| Formula | Space group | System | measured | Theory | Remark | Result |
|---|---|---|---|---|---|---|
| Gd3RbF10 | #225 | - | - | PBE+U | - | largest atomic spin magnetic moment 6.840 μB |
| AgSb2F12 | P-1 | - | - | r²SCAN+rVV10 | - | mass per unit volume 4.69 g/cm³; energy relative to the most stable decomposition products -31 meV atom⁻¹; energy of cohesion 3.56 eV/atom |
| orthorhombic CaHfO3 | Pnma | - | - | r²SCAN, of the electrons alone, at long wavelengths | - | refr. index 2.022; birefringence 0.017 |
| Pt3NdB | #99 | - | - | GGA-PBE | - | mass per unit volume 14.73 g/cm³; energy relative to the most stable decomposition products -30 meV atom⁻¹; density of states at the Fermi level 0.13 per eV per atom |
| PdNb2 | #69 | - | - | r²SCAN | - | E_f -0.2 eV/atom |
| alpha-lithia | - | - | - | WC | - | minimum optical phonon frequency ω_min at the Γ point (imaginary modes negative) 426.1 cm-1 |
| AlB2-type molybdenum diboride | - | - | volume = 8.27 Å³/atom (diffraction) | GGA-PBEsol | - | average volume per atom 9 Å³ per atom |
| IrLaSiH | #129 | - | - | r²SCAN | - | electrical resistivity at 300 K 43 μΩ·cm |
| FeHg2Ca2O5 | #12 | double counting: following, kelvin: 600 | - | PBEsol+DMFT at 600 K | - | percentage of magnetic-ion-derived states at the poorer edge of the DMFT gap E_g, reported as 0 if E_g is zero or set by a wide band 0.0 % |
| BaAgSeF | #129 | - | - | HSE | - | calculated band gap 2.3 eV |
| ferric oxychloride | #59 | - | volume = 16.47 Å³/atom (diffraction) | r²SCAN+U+rVV10 | - | average volume per atom 16 Å³ per atom |
| LiTl3F4 | Cmm2 | - | - | r²SCAN+rVV10 | - | calculated band gap 3.0 eV |
| rubidium tribromide | #58 | - | RbBr3 (Pnma): formation enthalpy = -100 kcal/mol (298 K) | r²SCAN | - | E_f -1.1 eV/atom |
| Nb3HgS6 | #187 | wavelength: 555, thickness: 200 | - | r²SCAN | - | minimum ħω_p over polarizations 0.55 eV; principal plasma energy ratio ħω_p,mid/ħω_p,max 0.90; optical reflectance for 555 nm light 27 %; plasmonic quality factor −ε_1/ε_2 at 555 nm 0.00; L* 60; a* (redness/greenness) 8 |
| VLi7F9 | #8 | - | - | r²SCAN+U | - | E_f -3.1 eV/atom |
| rock-salt hafnium monocarbide | - | at 12 GPa | - | GGA-PBE | without LO-TO splitting | highest-frequency Γ mode without LO–TO splitting 469 cm-1 |
| Ba3Au2Sc2O5 | I4/mmm | - | - | r²SCAN | - | average volume per atom 19 Å³ per atom |
| double perovskite barium nickel tungstate | - | - | band gap = 3.2 eV (powder, UV-visible diffuse reflectance) | r²SCAN+U | - | calculated band gap 3.6 eV |
| PbSeF6 | #148 | - | - | r²SCAN | - | mass per unit volume 6.21 g/cm³; energy relative to the most stable decomposition products 107 meV atom⁻¹; energy of cohesion 3.32 eV/atom |
| Pb2CaBr6 | #71 | - | - | r²SCAN | - | static dielectric constant κ 27 |
| LiNiO2 | Imma | - | LiNiO2 (R-3m): density = 4.8 g/cm³ | r²SCAN | - | mass per unit volume 4.88 g/cm³; energy of cohesion 4.52 eV/atom |
| Be3IrV2 | #166 | - | - | r²SCAN | - | mass per unit volume 8.11 g/cm³; energy relative to the most stable decomposition products 121 meV atom⁻¹; energy of cohesion 5.03 eV/atom; density of states at the Fermi level 0.62 per eV per atom |
| AlRu3 | #223 | - | - | AM05 | - | average volume per atom 14 Å³ per atom |
| Heusler LaAu2In | Fm-3m | - | - | GGA-PBE | - | mass per unit volume 11.29 g/cm³; energy relative to the most stable decomposition products -44 meV atom⁻¹; energy of cohesion 3.87 eV/atom; density of states at the Fermi level 0.49 per eV per atom |